As measured, KCl (Fm-3m) has a formation enthalpy of -436.5 kJ/mol (298 K). According to DFT-HSE06, KCl has a formation energy from the elements of -2.09 eV per atom.
According to DFT-r2SCAN, Fe6Zn2C (space group Fm-3m) has a magnetic moment per atom of 1.66 μB per atom.
At the DFT-HSE06 level, Ac2TiSeS4 (space group P2_1) shows a calculated electronic band gap of 0.88 eV.
According to DFT-r2SCAN, Ni2RuZnGa2 (space group Cmmm) has a formation energy from the elements of -0.33 eV per atom.
According to PBEsol with the coupling to phonons, Sc2ReTc3 (space group P6_3/mmc) has a linear specific heat coefficient of 31.20 mJ/(mol K²).
According to PET-MAD-S 1.6+D3(BJ) (machine-learned potential), a sheet of WMoS4 (space group Pmma) (2 layers) has a cleavage energy Ecl of 0.51 J/m2.
At the DFT-r2SCAN level, CuAl2 (space group P4/mmm) shows a ρ0 × λ (∥ c) of 8.138 10⁻¹⁶ Ω m².
At the r2SCAN+U+rVV10 level, WRe3N4Cl8 (space group C2) (remark: the magnetic order is undecided) shows a largest atom-resolved magnetic moment of 0.40 μB, a spontaneous magnetization of 0.04 T and a ferromagnetic stabilization energy relative to the lowest competing magnetic order of 0.0 meV per magnetic atom.
According to r2SCAN+rVV10, LaOsPtSi2 (space group I-4m2) has a ρ of 10.88 g/cm³, an E_coh of 6.66 eV per atom and a total density of states (TDOS) at EF of 0.318 per eV per atom.
According to r2SCAN+rVV10, Sc3CNF2 (space group P2_1/m) has a ρ of 3.91 g/cm³, a decomposition energy (negative if stable) of 19 meV per atom and an E_coh of 6.42 eV per atom.
At the r2SCAN+D4 level, HgCdSbBr (space group Pmma) shows an electron DOS mass of 0.29 mₑ, a closest approach in energy of the next band to the lowest conduction band in the vicinity of the CBM of 0.59 eV, an effective electron mass mn* in the direction of lowest mass of 0.11 mₑ, an effective electron mass mn* in the direction of largest mass of 1.07 mₑ, an energy separation to the next conduction band at the CBM of 0.77 eV and a density of states effective mass of holes mdh of 0.78 mₑ.
At the r2SCAN+rVV10 level, Sn2TeCl2 (space group R-3m) shows a ρ of 4.78 g/cm³, a decomposition energy (negative if stable) of 89 meV per atom and an E_coh of 3.17 eV per atom.
At the DFT (LDA) level, a sheet of FeI2 (two monolayers in the same orientation, iodine above iron) shows an electronic DOS in a window of about ±0.2 eV centered on the Fermi energy of 1.296 states/eV per atom, a spin polarization near the Fermi level of -95.01 % and a largest single-site spin moment (m_max) of 3.377 μB.
In experiments on CoSi (P213), the density is 6.5 g/cm³ (B20). According to DFT-r2SCAN, B20 CoSi has a ρ of 6.86 g/cm³, an E_coh of 5.18 eV per atom and a total density of states (TDOS) at EF of 0.144 per eV per atom.
At the DFT-PBEsol level, TaWMo2 (space group P2/m) shows a lattice parameter a of 2.757 Å, a lattice parameter b of 4.455 Å, a unit-cell parameter c of 5.258 Å, a ρ of 14.53 g/cm³, a mean nearest-neighbour distance of 2.731 Å and a β (conventional cell) of 99.94 °.
At the DFT-r2SCAN level, CeFe5Rh10 (space group I4/mmm) shows a ρ of 10.65 g/cm³, an E_coh of 5.32 eV per atom and a total density of states (TDOS) at EF of 0.743 per eV per atom.
According to DFT-PBE, B2 TiRu (space group Pm-3m) (+1% biaxial strain in the (001) plane) has an electronic DOS in a window of about ±0.2 eV centered on the Fermi energy of 0.270 states/eV per atom, a mean Fermi velocity ⟨vF⟩ of 6.495 10⁵ m/s, an intraband plasma frequency ωp (isotropic average) of 4.875 eV, a bare in-plane plasma frequency ωp,ab of 4.859 eV, a free-carrier plasma energy in the c direction of 4.908 eV and an orientationally averaged ρλ figure of merit of 14.82 10⁻¹⁶ Ω m².
At the r2SCAN+U level, PbV3O6(PO4) (space group Pna2_1) (remark: the magnetic order is undecided) shows a magnetic moment per atom of 0.13 μB per atom.
At the DFT-r2SCAN level, Cu2HgZrSe4 (space group I-42m) shows an effective electron mass mn* in the direction of lowest mass of 0.38 mₑ, an effective electron mass mn* in the direction of largest mass of 11.63 mₑ, an electron DOS mass of 1.11 mₑ, an energy separation to the next conduction band at the CBM of 1.14 eV, a closest approach in energy of the next band to the lowest conduction band in the vicinity of the CBM of 0.61 eV and an absolute CBM offset between spin channels of 0.00 eV.
According to DFT-r2SCAN, W2CoNiSi2 (space group Ama2) has a largest atom-resolved magnetic moment of 0.64 μB, a spontaneous magnetization of 0.14 T, an absolute DOS spin polarization at EF of 35 % and a ferromagnetic stabilization energy relative to the lowest competing magnetic order of 11 meV per magnetic atom.
At the DFT-r2SCAN level, Al2RuSe4 (space group Imma) (spin-unpolarized) shows a formation energy from the elements of -0.74 eV per atom.
According to DFT-r2SCAN, BaLu2O4 (space group Cmcm) has an atomic volume of 15.1 A^3/atom.
At the r2SCAN+rVV10 level, a BaPt(210) slab (space group Pm-3m) (remark: perhaps lowered by a distortion) shows a γ_surf of 0.84 J/m2.
At the DFT-r2SCAN level, RhAuCd2H2 (space group P4/mmm) shows a ρ of 11.17 g/cm³, an E_coh of 2.73 eV per atom and a total density of states (TDOS) at EF of 0.21 per eV per atom.
In the lab, RbLuS2 (R-3m) shows a volume of 26.25 Å³/atom (293 K, diffraction). According to PET-OMAD-S (machine-learned potential), RbLuS2 (space group R-3m) has an atomic volume of 25.4 A^3/atom.
According to DFT-PBEsol, ScBe2P2 (space group P-3m1) has an electron-phonon-coupling-weighted log-average phonon energy of 30.0 meV and a λ × mean-squared phonon energy of 420 meV².
In experiments on Ag2CO3 (P21/m), the formation enthalpy is -505.8 kJ/mol, or -0.8737 eV/atom (298 K). According to DFT-HSE06, monoclinic Ag2CO3 has a formation energy from the elements of -0.79 eV per atom.
At the MACE-MPA-0 (machine-learned potential) level, Mg2GeZnO4 (space group Amm2) shows a formation energy from the elements of -1.92 eV per atom.
According to DFT-HSE06, LiYSe2 (space group P3m1) has a calculated direct band gap of 3.76 eV and a ρ of 4.17 g/cm³.
In experiments on YAlO3 (Pnma), the density is 5.37 g/cm³ (298 K, Ce-activated). At the DFT-PBE level, hexagonal YAlO3 (space group P63/mmc) shows a ρ of 4.53 g/cm³, a decomposition energy (negative if stable) of 95 meV per atom and an E_coh of 6.62 eV per atom.
At the GW (G₀W₀@LDA) level, tetragonal PbTiO3 (biaxially strained by -1% in the (001) plane) shows a calculated smallest direct gap of 4.266 eV.
At the DFT-HSE06 level, BaSiF6 (space group R-3m) shows a calculated direct band gap of 10.17 eV.